MgZn<sub>2</sub>Se<sub>3</sub> (Cc, no. 9) was studied in r²SCAN, where its ε<sub>inf</sub> equals 5.56, its ε<sub>ionic</sub> equals 2.91, its refractive index (RI) equals 2.36, its optical anisotropy Δn equals 0.011, its reflectance in the transparent region below the gap equals 0.164 and its electronic dipole polarizability equals 20.6 Å³ per formula unit. SrMgB2O5 (P21/c) was studied in r²SCAN, where its highest polar longitudinal optical phonon frequency equals 1484 cm-1. Within r2SCAN with HSE06 band edges, an oxygen-site vacancy in ThOSe (P4/nmm, no. 129) (remark: further charges may be stable) is found to have a double donor level (2+/+) above E<sub>v</sub> of 0.80 eV, a double donor level (2+/+) below E<sub>c</sub> of 0.81 eV, a donor level (+/0) above E<sub>v</sub> of 1.48 eV and a donor level (+/0) below E<sub>c</sub> of 0.13 eV. SrWN3 (P1) was studied in r²SCAN, where its CBM effective mass equals 1.40 mₑ. Within r2SCAN+rVV10, C3H4N6O (P21/c) is found to have a mean atoms-in-molecules (AIM) basin volume for C of 7.0 Å^3, a mean atoms-in-molecules (AIM) basin volume for H of 6.0 Å^3, a mean atoms-in-molecules (AIM) basin volume for O of 15.5 Å^3 and a mean atoms-in-molecules (AIM) basin volume for N of 12.0 Å^3. Within r²SCAN, Sc<sub>2</sub>MgAu<sub>4</sub>In (R-3m, no. 166) is found to have a R(450 nm) of 46 %, a R(550 nm) of 49 %, a R(633 nm) of 58 % and a R(650 nm) of 60 %. Within r²SCAN, a dilute Zn solute in Cu7Ag (Fm-3m) (remark: it replaces Ag) is found to have a solution energy at the solubility limit of -0.53 eV and a volume change of -4.6 Å³ per solute atom. Within r2SCAN+U, SrPb<sub>2</sub>NpO<sub>6</sub> (R3, no. 146) is found to have a μ_0M_s of 0.070 T. Within r²SCAN, Ca<sub>2</sub>Ga (P-62m, no. 189) is found to have a bulk modulus K of 32 GPa. RbPaF<sub>6</sub> (Cmme, no. 67) (P = 2.5 GPa) was studied in r2SCAN+D3(BJ), where its a-axis lattice constant equals 7.792 Å, its unit-cell edge length b equals 10.09 Å, its cell parameter along the c axis equals 6.731 Å, its calculated density equals 5.405 g/cm³, its average nearest-neighbor distance equals 2.241 Å and its minimum first-shell coordination distance d<sub>min</sub> of F equals 2.105 Å. When RbPaF6 (Cmme) is measured, a = 8.048, b = 12.025, c = 5.861 Å (diffraction, on the paper's own axes). Within r²SCAN, PtP<sub>2</sub> (Pnnm, no. 58) (600 K) is found to have a cubic anharmonic force as a percentage of the harmonic force at classical thermal displacements of 15, a four-phonon scattering as a percentage of all scattering of heat-carrying phonons of 6 and a tunnelling contribution as a percentage of thermal conductivity of 0.00. Within r2SCAN+rVV10, C10H6N4O5Zn (P-1) is found to have a bulk modulus K of 35 GPa. Within r²SCAN, Na<sub>2</sub>Nb<sub>2</sub>SeS<sub>3</sub> (P3m1, no. 156) is found to have an E<sub>form</sub> of -1.4 eV/atom. Within r2SCAN+SOC, YAgSi (P6<sub>3</sub>/mmc, no. 194) is found to have an average volume per atom of 21 Å3/atom. Within rVV10, La<sub>4</sub>Pt<sub>4</sub>I<sub>3</sub>Br (Cm, no. 8) is found to have an average volume per atom of 33 Å3/atom. Within r²SCAN, AgZn<sub>2</sub> (Cmcm, no. 63) is found to have a hyperbolic spectral bandwidth Δ(ħω) of 0.00 eV and a mean interband ε″ (800–2500 nm) of 24. V<sub>4</sub>Mo<sub>5</sub>Cr (P4/mmm, no. 123) was studied in r²SCAN, where its R(450 nm) equals 57 %, its R(550 nm) equals 60 %, its R(633 nm) equals 61 % and its R(650 nm) equals 62 %. Within r2SCAN shifted to the HSE06 gap, Sr<sub>2</sub>ScGaS<sub>5</sub> (Cmc2<sub>1</sub>, no. 36) is found to have a direct absorption edge (α = 1 μm⁻¹) of 3.18 eV, a calculated absorption onset energy minus bandgap of 0.25 eV, a direct absorption edge (α = 10 μm⁻¹) of 3.91 eV, a direct absorption coefficient at 589 nm of 0.00 per μm and a maximum theoretical PV efficiency for a 0.5-micrometer-thick absorber (direct absorption only) of 2.7 %. WPt<sub>2</sub>Ni (Pmmm, no. 47) was studied in PBEsol, where its lowest ω<sub>opt</sub>(Γ) (< 0 if imaginary) equals 100.0 cm-1, its electron-phonon mass enhancement parameter λ equals 0.279 and its electronic MFP λ<sub>e</sub> (T = 300 K) equals 8.802 nm. Within r²SCAN, Sc<sub>2</sub>CuZn<sub>3</sub> (Pmm2, no. 25) is found to have an optical absorption per unit volume of a small spherical particle in water between 400 and 700 nm of 26 μm²/μm³ and an optical absorption per unit volume of a small spherical particle in water between 700 and 1350 nm of 5.7 μm²/μm³. The (110) surface plane of sodalite-type Ca<sub>4</sub>Al<sub>6</sub>O<sub>13</sub> was studied in HSE06, as a correction to r2SCAN (remark: a learned potential puts a cut that couldn't be used 1.15 J/m² lower), where its surface ionization potential from the HSE06 hybrid functional equals 7.93 eV and its surface electron affinity χ calculated with HSE06 equals 2.37 eV. orthorhombic tantalum gold nitride (Ta3AuN) (Cmcm) was studied in r²SCAN, where its second-order elastic constant C<sub>11</sub> equals 368 GPa, its second-order elastic constant C<sub>12</sub> equals 186 GPa, its second-order elastic constant C<sub>13</sub> equals 195 GPa, its second-order elastic constant C<sub>22</sub> equals 394 GPa, its second-order elastic constant C<sub>23</sub> equals 156 GPa and its second-order elastic constant C<sub>33</sub> equals 375 GPa. Ca<sub>2</sub>TeF<sub>2</sub> (P-3m1, no. 164) (ε<sub>biax</sub> = -1.5% in the (11-20) plane) was studied in vdW-DF2, where its elastic strain energy equals 3.154 meV/atom and its ⟨σ<sub>∥</sub>⟩ (tension positive) equals -1.417 GPa. Within r²SCAN, Ba<sub>2</sub>P<sub>6</sub>O<sub>17</sub> (P2<sub>1</sub>/c, no. 14) is found to have an effective mass m<sub>n</sub>* for electrons 8° away from the a axis of 0.63 mₑ and an electron mass transverse to that direction of 0.57 mₑ.